Computed values

Formula & Space group & Case & Method & Remark & Result & experiment \\
\hline
Sb$_5$O$_7$I & P2$_1$/c & on the r2SCAN+rVV10 structure & B3LYP & - & computed band gap 3.97 eV & optical gap = 3.3 eV (2MC, single crystal, 298 K, optical absorption edge) \\
MoCrP$_2$ (molybdenum chromium phosphide) & P6$_3$/mmc & - & r2SCAN & - & energy of formation -0.63 eV/atom & - \\
Ga$_3$AsTeSe$_2$ & Cm & hole-type charge carriers & r²SCAN + SOC & The undoped crystal's own electrons and holes change the coefficient by 10 μV/K or more up to 10¹⁸ per cm³ at 600 K and up to 10¹⁹ at 900 K, and the second set's often at heavier doping and lower temperature too. Those values, of which some even have their sign reversed, hang on the gap, and on giving electrons and holes the same relaxation time. r2SCAN usually makes a gap too narrow. HSE06 gives these bands a gap of 0.85 eV & highest power factor over relaxation time (300 K) 6.4 ×10¹⁰ W/(m K² s); highest power factor over relaxation time (600 K) 16 ×10¹⁰ W/(m K² s); highest power factor over relaxation time (900 K) 23 ×10¹⁰ W/(m K² s) & - \\
ZrNbCGa & P$\bar{3}$m1 & - & PBEsol & - & lowest optical phonon at the zone centre (negative if imaginary) 74.60 cm⁻¹; resistivity from phonons at 300 K (in the basal plane) 36.21 μΩ cm; resistivity from phonons at 300 K (along c) 35.23 μΩ cm; electron-phonon coupling constant λ 0.264; electrons' mean free path at 300 K 8.895 nm & - \\
HfRu2NiGe2 & P-4m2 & - & PBEsol & - & density 10.96 g/cm³; mean distance to the nearest neighbour 2.497 Å; lattice constant a 3.682 Å; lattice constant c 6.532 Å; mean distance from the Ru site to its 9 nearest neighbours 2.664 Å & - \\
Ba$_2$NiF$_6$ (barium nickel fluoride) & P$\bar{3}$m1 & - & r²SCAN+U & - & bulk modulus 81 GPa & - \\
As2S2Se & R-3m & +0.75% biaxial strain in the (0001) plane & LDA & - & hole mass (harmonic mean over directions) 0.559 m_e & - \\
Ag$_3$P$_2$O$_7$ & Imma & - & r2SCAN & - & mean on site force constant (Ag) 106 N/m; mean on site force constant (P) 914 N/m; mean on site force constant (O) 324 N/m & - \\
DyFeGe$_2$O$_7$ & C2/m & - & r²SCAN+U & - & electrons per atom (filled shells, Ge 4p) 0.9; band centre from the valence band top (filled shells, Ge 4p) -4.13 eV; electrons per atom (filled shells, O 2p) 5.0; band centre from the valence band top (filled shells, O 2p) -2.45 eV & - \\
Y$_2$Ru$_4$Ge$_3$P & P4mm & - & r2SCAN & - & electrons per atom (filled shells, Y 4d) 1.9; band centre from the Fermi level (filled shells, Y 4d) -2.74 eV; electrons per atom (filled shells, Ru 4d) 7.5; band centre from the Fermi level (filled shells, Ru 4d) -2.49 eV; electrons per atom (filled shells, Ge 4s) 1.3; band centre from the Fermi level (filled shells, Ge 4s) -9.44 eV & - \\
CaCu5-type LaNi$_5$ & - & double counting: fixed, kelvin: 600 & r²SCAN+DMFT at 600 K with a fixed double counting, paramagnetic & - & paramagnet's gap by DMFT 0.0 eV & LaNi5 (P6/mmm): band gap = 0 eV (a metal, no gap) \\
AlV$_3$O$_9$ (aluminum vanadium oxide) & C2/c & - & GW (G0W0@HSE06) & - & computed band gap 4.92 eV & - \\